crystal; space group; case; theory; remark; result; expt.
diamond cubic silicon; Fd-3m, cubic; -; PET-OMAD-S (machine-learned potential); -; volume 20.1 Å³/atom; volume = 20.02 Å³/atom (298 K, diffraction)
MAX-phase V2GaN; -; -; r²SCAN; -; volume 11.7 Å³/atom; -
orthorhombic Sr2SiSe4; Pnma, orthorhombic; sodium substitutional on strontium (Na_Sr); r2SCAN+rVV10, against HSE06's band edges; -; "dopant acceptor level above the valence-band top 0.88 eV; defect's deepest level, from the nearer band edge 0.88 eV"; -
tetragonal Li3TlHg2Te4 (lithium thallium mercury telluride); I-4m2, tetragonal; -; HSE06; -; calculated band gap 1.58 eV; -
monoclinic indium niobate(001) surface; P2/c, monoclinic; 5.2 Å film; PBE; -; calculated smallest direct gap 2.709 eV; -
orthorhombic Na2BeI4 (sodium beryllium iodide); Pnma, orthorhombic; -; r2SCAN+rVV10; -; "change of the mean refractive index with pressure 41.34 10⁻³ per GPa; largest stress-optic coefficient 14.8 per TPa; largest acousto-optic figure of merit for longitudinal sound 54.92 10⁻¹⁵ s³/kg; largest Brillouin figure n⁷p²/ρv 321.6 10⁻⁹ m² s/kg"; -
otavite (CdCO3); R-3c; -; PBEsol; -; "lowest optical phonon at the zone centre (negative if imaginary) 89.07 cm⁻¹; mean lattice thermal conductivity at 300 K 4.198 W/(m K); lattice thermal conductivity across the c axis at 300 K 4.312 W/(m K); lattice thermal conductivity along the c axis at 300 K 3.970 W/(m K); mean lattice thermal conductivity at 300 K with a single isotope of each element 4.235 W/(m K)"; -
monoclinic Tm(OH)2Cl; P2_1/m, monoclinic; -; HSE06; 4f levels left out; calculated least direct gap 6.25 eV; -
trigonal Cu2GaCrO4 (copper gallium chromium oxide); P-3m1, trigonal; -; HSE06; -; calculated least direct gap 2.98 eV; Cu2GaCrO4 (alloy, 3-layer polytype, R-3m): smallest direct gap = 3.2 eV (film, 10 K, transmittance)
trigonal In2ScN3 (indium scandium nitride); P-3m1, trigonal; -; MACE-MPA-0 (machine-learned potential); -; energy of formation -0.47 eV/atom; -
rhombohedral rubidium chlorate; R3m, rhombohedral; -; DD-r2SCANH with spin-orbit coupling; -; calculated band gap 9.49 eV; -
AlB2-type zirconium diboride; -; -2.4% biaxial strain in the (11-20) plane, other dimensions held; PBEsol; -; "lowest optical phonon at the zone centre (negative if imaginary) 484.6 cm⁻¹; electron-phonon coupling constant λ 0.108; electrons' mean free path at 300 K 59.60 nm"; -